First-principles data

orthorhombic intermetallic Sc2Ru2Ga [Immm]; DFT-r2SCAN; E_hull: 86 meV atom⁻¹; E_coh per atom: 5.24 eV/atom; DOS at the Fermi level: 0.56 per eV per atom; bare Sommerfeld coefficient: 6.65 mJ/(mol K²); mass density: 6.86 g/cm³
orthorhombic hafnium oxide HfO2 [Pbca]; DFT-r2SCAN; phonon contribution to the entropy (T = 50 K): 3.3 J/(mol K); phonon contribution to the entropy (T = 100 K): 13.2 J/(mol K); phonon contribution to the entropy (T = 200 K): 36.0 J/(mol K); phonon contribution to the entropy (T = 298 K): 56.4 J/(mol K); phonon contribution to the entropy (T = 600 K): 100.8 J/(mol K); phonon contribution to the entropy (T = 1000 K): 137.1 J/(mol K) [experiment: HfO2 (monoclinic, P21/c): standard entropy 59.4 J/(mol K) (298 K)]
rhombohedral strontium gallium nitride Sr6Ga5N [R-3c]; DFT-r2SCAN; E_hull: 0.0 meV atom⁻¹; E_coh per atom: 3.07 eV/atom; DOS at the Fermi level: 0.59 per eV per atom; bare Sommerfeld coefficient: 16.6 mJ/(mol K²); mass density: 4.45 g/cm³ [experiment: density 4.4 g/cm³ (trigonal, calculated from X-ray cell)]
tetragonal nickel tin telluride Ni6SnTe2 [I4mm], (100) slab, 3.7 Å film; PBEsol+DMFT; Sommerfeld coefficient γ: 40.392 mJ/(mol K²)
FeCu2Al4 [R-3m], (0001) surface, 13.2 Å film; PBEsol+DMFT; Sommerfeld coefficient γ: 15.484 mJ/(mol K²)
Pd5Ga [C2/m]; DFT-r2SCAN; E_hull: 25 meV atom⁻¹; E_coh per atom: 4.22 eV/atom; DOS at the Fermi level: 0.63 per eV per atom; bare Sommerfeld coefficient: 8.88 mJ/(mol K²); mass density: 11.28 g/cm³
monoclinic intermetallic Ba2Sr2Pd3 [C2/m]; DFT-r2SCAN; E_hull: 78 meV atom⁻¹; E_coh per atom: 3.32 eV/atom; DOS at the Fermi level: 0.34 per eV per atom; bare Sommerfeld coefficient: 5.67 mJ/(mol K²); mass density: 5.46 g/cm³
tetragonal intermetallic MgFeRh4Al2 [P4/mmm]; DFT-r2SCAN; E_hull: 0.0 meV atom⁻¹; E_coh per atom: 5.25 eV/atom; DOS at the Fermi level: 0.16 per eV per atom; bare Sommerfeld coefficient: 3.04 mJ/(mol K²); mass density: 8.38 g/cm³
tetragonal intermetallic Ba5AgIn4 [P4/mmm]; DFT-r2SCAN; E_hull: 59 meV atom⁻¹; E_coh per atom: 2.72 eV/atom; DOS at the Fermi level: 0.67 per eV per atom; bare Sommerfeld coefficient: 15.7 mJ/(mol K²); mass density: 5.50 g/cm³
tetragonal intermetallic NbIr5Ga4 [P4/mmm]; DFT-r2SCAN; E_hull: 70 meV atom⁻¹; E_coh per atom: 5.85 eV/atom; DOS at the Fermi level: 0.24 per eV per atom; bare Sommerfeld coefficient: 5.6 mJ/(mol K²); mass density: 15.57 g/cm³; SOC-corrected formation energy: -0.485 eV/atom
cubic cerium magnesium silicide Ce6Mg23Si [Fm-3m]; DFT-r2SCAN; E_hull: 0.0 meV atom⁻¹; E_coh per atom: 2.39 eV/atom; DOS at the Fermi level: 0.66 per eV per atom; bare Sommerfeld coefficient: 46.2 mJ/(mol K²); mass density: 3.06 g/cm³
tetragonal intermetallic CaSc4Ga5 [P4/mmm]; DFT-r2SCAN; E_hull: 56 meV atom⁻¹; E_coh per atom: 3.84 eV/atom; DOS at the Fermi level: 0.52 per eV per atom; bare Sommerfeld coefficient: 12.2 mJ/(mol K²); mass density: 4.81 g/cm³
rhombohedral manganese palladium oxide Mn3PdO8 [R-3m]; r2SCAN+U+rVV10; heat capacity at constant volume (50 K): 17 J/(mol K); heat capacity at constant volume (100 K): 53 J/(mol K); heat capacity at constant volume (200 K): 144 J/(mol K); heat capacity at constant volume (298 K): 205 J/(mol K); heat capacity at constant volume (600 K): 270 J/(mol K); heat capacity at constant volume (1000 K): 288 J/(mol K)
LaCoNiAs2 [I-4m2]; PBEsol+DMFT; Sommerfeld coefficient γ: 18.360 mJ/(mol K²)
tetragonal titanium gold arsenide TiAu5As [P4/mmm]; PBEsol+DMFT; Sommerfeld coefficient γ: 18.445 mJ/(mol K²)
monoclinic intermetallic La3RhZn [C2/m]; DFT-r2SCAN; E_hull: 49 meV atom⁻¹; E_coh per atom: 4.20 eV/atom; DOS at the Fermi level: 0.71 per eV per atom; bare Sommerfeld coefficient: 8.35 mJ/(mol K²); mass density: 6.91 g/cm³
tetragonal intermetallic Ni5Ag4 [I4/mmm]; PBEsol+DMFT; Sommerfeld coefficient γ: 106.83 mJ/(mol K²)
Fe3Se8 [R-3]; DFT-r2SCAN; E_hull: 66 meV atom⁻¹; E_coh per atom: 3.31 eV/atom; DOS at the Fermi level: 0.35 per eV per atom; bare Sommerfeld coefficient: 9.1 mJ/(mol K²); mass density: 5.76 g/cm³
K2NiF4-type Ca2SiO4; DFT-r2SCAN; heat capacity at constant volume (50 K): 7.7 J/(mol K); heat capacity at constant volume (100 K): 39.9 J/(mol K); heat capacity at constant volume (200 K): 95.9 J/(mol K); heat capacity at constant volume (298 K): 126.7 J/(mol K); heat capacity at constant volume (600 K): 159.6 J/(mol K); heat capacity at constant volume (1000 K): 168.7 J/(mol K) [experiment: Ca2SiO4 (Pnma): heat capacity 126.9 J/(mol K) (298.15 K, evaluated compilation)]
orthorhombic intermetallic PdPt5Ga2 [Pbam]; DFT-r2SCAN; E_hull: 27 meV atom⁻¹; E_coh per atom: 5.23 eV/atom; DOS at the Fermi level: 0.79 per eV per atom; bare Sommerfeld coefficient: 14.88 mJ/(mol K²); mass density: 17.04 g/cm³; SOC-corrected formation energy: -0.436 eV/atom
tetragonal intermetallic WRu2In [P4/mmm]; PBEsol+DMFT; Sommerfeld coefficient γ: 9.580 mJ/(mol K²)
monoclinic intermetallic La3NiSn3 [C2/m]; DFT-r2SCAN; E_hull: 26 meV atom⁻¹; E_coh per atom: 4.53 eV/atom; DOS at the Fermi level: 0.63 per eV per atom; bare Sommerfeld coefficient: 10.43 mJ/(mol K²); mass density: 6.99 g/cm³; SOC-corrected formation energy: -0.787 eV/atom
tetragonal vanadium tungsten silicide VW2Si6 [I4/mmm], (110) slab, 4.5 Å film; PBEsol+DMFT; Sommerfeld coefficient γ: 28.944 mJ/(mol K²)
tetragonal potassium zinc arsenide KZnAs [P4/nmm]; r2SCAN+rVV10, harmonic, at constant volume; isochoric heat capacity at 298 K from r2SCAN harmonic lattice dynamics: 72.0 J/(mol K)
CaAl2Te4 [I422]; DFT-r2SCAN; S_298.15: 281.26 J/(mol K)
orthorhombic vanadium manganese boride VMnB2 [Pnma]; DFT-r2SCAN; E_hull: 237 meV atom⁻¹; E_coh per atom: 5.53 eV/atom; DOS at the Fermi level: 0.51 per eV per atom; bare Sommerfeld coefficient: 4.76 mJ/(mol K²); mass density: 5.96 g/cm³
CsCu4Se3 [P4/mmm]; DFT-r2SCAN; E_hull: 20 meV atom⁻¹; E_coh per atom: 3.44 eV/atom; DOS at the Fermi level: 0.46 per eV per atom; bare Sommerfeld coefficient: 8.64 mJ/(mol K²); mass density: 6.14 g/cm³
monoclinic praseodymium holmium sulfide PrHo3S6 [P2_1/m]; DFT-r2SCAN; heat capacity at constant volume (50 K): 66 J/(mol K); heat capacity at constant volume (100 K): 145 J/(mol K); heat capacity at constant volume (200 K): 212 J/(mol K); heat capacity at constant volume (298 K): 231 J/(mol K); heat capacity at constant volume (600 K): 245 J/(mol K); heat capacity at constant volume (1000 K): 248 J/(mol K)
Mg5Zn3 [C2/m]; DFT-r2SCAN; E_hull: 45 meV atom⁻¹; E_coh per atom: 1.67 eV/atom; DOS at the Fermi level: 0.34 per eV per atom; bare Sommerfeld coefficient: 6.40 mJ/(mol K²); mass density: 3.48 g/cm³
rhombohedral sodium lead rhodium oxide NaPb2RhO6 [R3]; DFT-r2SCAN; E_hull: 55 meV atom⁻¹; E_coh per atom: 4.07 eV/atom; DOS at the Fermi level: 0.23 per eV per atom; bare Sommerfeld coefficient: 5.3 mJ/(mol K²); mass density: 8.10 g/cm³; SOC-corrected formation energy: -1.098 eV/atom
monoclinic niobium tungsten sulfide NbWS4 [P2/m]; PBEsol+DMFT; Sommerfeld coefficient γ: 9.324 mJ/(mol K²)
hexagonal close-packed Ba; DFT-PBEsol; min. optical phonon freq. at Γ (imag. as negative): 28.26 1/cm; mean coefficient of linear thermal expansion at T = 300 K: 18.50 ×10⁻⁶ K⁻¹; CTE perpendicular to c at 300 K: 17.22 ×10⁻⁶ K⁻¹; linear thermal expansivity along c at 300 K: 21.04 ×10⁻⁶ K⁻¹; Grüneisen coefficient at a temperature of 300 K: 0.628; isobaric heat capacity Cp at T = 300 K: 26.22 J/(mol K) [experiment: heat capacity 26.4 J/(mol K) (II, 298 K); Ba (Im-3m): linear thermal expansion coefficient 19 10⁻⁶/K (mean, mostly over 0-100 C), linear thermal expansion coefficient 20.6 10⁻⁶/K (298 K, CRC Handbook value); Ba (bcc, Im-3m): linear thermal expansion coefficient 19 10⁻⁶/K (273 to 373 K), Grüneisen parameter 0.86]